Simulation summary

Within r2SCAN+rVV10, CoRh3S8 (R-3m) is found to have a formation enthalpy of -0.4 eV atom⁻¹.
Within r2SCAN+U, MgCrSF5 (P-1) is found to have an energy separation to the next valence band of the same spin of 0.75 eV.
Within SevenNet-0 (machine-learned potential), KRbLiHgF6 (P4/nmm) is found to have a cell volume per atom of 16 Å³/atom.
Ac2NiNpO8 (P-1) was studied in r2SCAN+U, where its Ni-site Vzz equals -10.4 ×10²¹ V/m², its asymmetry parameter of the electric field gradient at Ni equals 0.46, its magnitude of CQ(Ni) equals 40.7 MHz, its position of the highest-frequency peak in the nickel NQR spectrum equals 21.1 MHz, its Ac-site Vzz equals 31.2 ×10²¹ V/m² and its asymmetry parameter of the electric field gradient at Ac equals 0.84.
Within DFT (LDA), Ru5Ni2Al7 (P4/mmm) is found to have a DOS within ~0.4 eV of EF of 0.572 states/eV per atom.
Within DFT-r2SCAN, Rb6PoO6 (R-3) is found to have an O-site Vzz of 13.1 ×10²¹ V/m², an asymmetry parameter of the electric field gradient at O of 0.05, a magnitude of CQ(O) of 8.11 MHz and a position of the highest-frequency peak in the oxygen NQR spectrum of 2.43 MHz.
W3Fe3C (Fd-3m) was studied in DFT-r2SCAN, where its formation enthalpy equals 0.0 eV atom⁻¹.
AlVO3 (P2_1/m) was studied in DFT-HSE06, where its theoretical minimum direct band gap equals 3.57 eV.
Within DFT (LDA), the (100) facet of MgIrZn2 (I-4m2) (t_film = 7.5 Å) (remark: doubtful: it includes the strain energy of another functional's geometry) is found to have a surface energy σ of 2.0 J m-2.
As measured, Fe2O3 (R-3c) has a C33 of 299.2 GPa (single crystal, 298 K, ultrasonic), a C44 of 85 GPa (α, 300 K) and a C66 of 93.5 GPa (hematite, single crystal). α-iron sesquioxide (R-3c) was studied in BLYP, where its elastic modulus C33 equals 246 GPa, its elastic modulus C44 equals 52.0 GPa and its elastic modulus C66 equals 68.5 GPa.
Measurements on unstrained HgS (P3221) find a volume of 23.55 Å³/atom (diffraction). cinnabar (mercuric sulfide) (P3_221) (under biaxial strain of +1% in the (0001) plane) was studied in r2SCAN+D3(BJ), where its cell volume per atom equals 24 Å³/atom.
Bi12MnO20 (C2) was studied in r2SCAN+U, where its largest phonon frequency in the Brillouin zone equals 710 cm⁻¹, its highest LO phonon frequency at Γ equals 710 cm⁻¹, its arithmetic mean of the phonon frequencies equals 265 cm⁻¹, its Debye temperature from the mean phonon frequency equals 508 K, its maximum phonon gap equals 40 cm⁻¹ and its zero-point energy equals 49.2 meV atom⁻¹.
Within DFT-r2SCAN, Ti3Ni4Bi2Sb2 (I-42m) is found to have a square root of the per-axis mean-square displacement (MSD) of Ti at 298 K of 0.070 Å, a square root of the per-axis mean-square displacement (MSD) of Ni at 298 K of 0.072 Å, a square root of the per-axis mean-square displacement (MSD) of Bi at 298 K of 0.073 Å and a square root of the per-axis mean-square displacement (MSD) of Sb at 298 K of 0.069 Å.
SrAg(HF2)F4 (P-1) was studied in DFT-r2SCAN, where its conduction-band effective mass at 19° from [110] equals 3.5 m_e and its conduction-band effective mass at 25° from [10−1] equals 7.7 m_e.
Within DFT-HSE06, AgMgCuS2 (Pccm) (under 1.5 GPa) is found to have a theoretical Eg of 2.7 eV.
The (100) facet of BaAu3Ge (I4mm) (t_film = 4.7 Å) was studied in DFT-HSE06, where its work function φ equals 3.3 eV.
Li2MgY3S6 (C2/m) (+2.25% shear, axes [001] and [010]) was studied in rMS-RPBEl, where its DOS within ~0.4 eV of EF equals 0.228 states/eV per atom.
Within N12, CoGaSn (F-43m) (remark: without LO-TO splitting) is found to have a highest Γ-point phonon frequency of 215 cm⁻¹.
Within an estimate of Ce³⁺'s light (r2SCAN+U ΔSCF and a learned potential's force constants), CaMgW2O8 (P-4n2) is found to have an estimated Stokes shift of the Ce³⁺ emission of 0.51 eV and an estimated FWHM of each of the two Ce³⁺ emission bands at room temperature of 300 meV.
Cu2Al2Se3S (C2) (at 300 K) was studied in DFT-r2SCAN, where its lattice contribution to the thermal conductivity along a within one grain of size 100 nm equals 2.5 W m⁻¹ K⁻¹, its b-axis κph within one 100 nm crystallite equals 2.5 W m⁻¹ K⁻¹ and its c-axis lattice thermal conductivity of a single 100 nm grain equals 2.3 W m⁻¹ K⁻¹.
the cubic SrPd2(100)/hexagonal PtSn(10-10) interface was studied in r2SCAN+rVV10, where its work of separation W_sep equals 2.33 J m-2, its shortest interfacial contact distance equals 2.67 Å and its interfacial contact potential equals -1.42 eV.
Within r2SCAN+rVV10 with HSE06 band edges, V(Se) in As2SeS2 (P2_1/c) (in the growth regime where the defect forms most readily) (remark: further charges may be stable) is found to have a defect formation energy with EF halfway between the VBM and CBM of 1.51 eV.
Within DFT-r2SCAN, the (10-10) facet of CaCu2Si (R-3m) (t_film = 4.7 Å) is found to have a theoretical Eg of 0.0 eV.
Experiment gives MgGeP2 (sphalerite, F-43m) a band gap of 2.0 eV. MgGeP2 (magnesium germanium diphosphide) (I-42d) was studied in DFT-HSE06, where its theoretical minimum direct band gap equals 2.10 eV and its theoretical Eg^SOC equals 2.10 eV.